Ca12Hf5GeO24 (P2/m) was studied in a hybrid's calculation of manganese's light (HSE06 ΔSCF on r²SCAN+U's structure, scaled to measurement), where its energy of Mn²⁺'s emission equals 1.57 eV. MgCaGe₂O₆ (C2/c, monoclinic) was studied in a hybrid's calculation of manganese's light (HSE06 ΔSCF on r²SCAN+U's structure, scaled to measurement), where its energy of Mn²⁺'s emission equals 1.87 eV. Within a hybrid's calculation of manganese's light (HSE06 ΔSCF on r²SCAN+U's structure, scaled to measurement), Sn₃Ca₂O₈ (R3̄m, rhombohedral) is found to have an energy of Mn²⁺'s emission of 2.061 eV. Within a hybrid's calculation of manganese's light (HSE06 ΔSCF on r²SCAN+U's structure, scaled to measurement), Li2SrBr4 (P-1) (ion: Mn2+, site: Sr) is found to have an energy of Mn²⁺'s emission of 2.14 eV. Within a hybrid's calculation of manganese's light (HSE06 ΔSCF on r²SCAN+U's structure, scaled to measurement), magnesium sulfite (MgSO₃) (R3̄, rhombohedral) is found to have an energy of Mn²⁺'s emission of 1.905 eV. Within a hybrid's calculation of manganese's light (HSE06 ΔSCF on r²SCAN+U's structure, scaled to measurement), LiMg2ZnInO5 (Cm) (ion: Mn2+, site: Mg) is found to have an energy of Mn²⁺'s emission of 1.72 eV. Within a hybrid's calculation of manganese's light (HSE06 ΔSCF on r²SCAN+U's structure, scaled to measurement), MgGeTeO₆ (P3̄1c, trigonal) is found to have an energy of Mn²⁺'s emission of 2.146 eV. ZnLi₂F₄ (R3̄, rhombohedral) was studied in a hybrid's calculation of manganese's light (HSE06 ΔSCF on r²SCAN+U's structure, scaled to measurement), where its energy of Mn²⁺'s emission equals 1.94 eV. Within a hybrid's calculation of manganese's light (HSE06 ΔSCF on r²SCAN+U's structure, scaled to measurement), Ga₂Ca₂GeO₇ (Cmm2, orthorhombic) is found to have an energy of Mn²⁺'s emission of 2.105 eV. Within a hybrid's calculation of manganese's light (HSE06 ΔSCF on r²SCAN+U's structure, scaled to measurement), PtSrSi₄O₁₀ (P4/ncc, tetragonal) (ion: Mn2+, site: Sr) is found to have an energy of Mn²⁺'s emission of 2.65 eV. Within a hybrid's calculation of manganese's light (HSE06 ΔSCF on r²SCAN+U's structure, scaled to measurement), MgAgCl₃ (R3̄, rhombohedral) is found to have an energy of Mn²⁺'s emission of 1.953 eV. scheelite strontium tungstate was studied in a hybrid's calculation of manganese's light (HSE06 ΔSCF on r²SCAN+U's structure, scaled to measurement), where its energy of Mn²⁺'s emission equals 2.35 eV. Within a hybrid's calculation of manganese's light (HSE06 ΔSCF on r²SCAN+U's structure, scaled to measurement), zincospiroffite (Zn₂Te₃O₈) is found to have an energy of Mn²⁺'s emission of 1.66 eV. Mg₇Ba₆F₂₆ (Immm, orthorhombic) was studied in a hybrid's calculation of manganese's light (HSE06 ΔSCF on r²SCAN+U's structure, scaled to measurement), where its energy of Mn²⁺'s emission equals 1.997 eV. malayaite (SnCaSiO₅) was studied in a hybrid's calculation of manganese's light (HSE06 ΔSCF on r²SCAN+U's structure, scaled to measurement), where its energy of Mn²⁺'s emission equals 2.068 eV.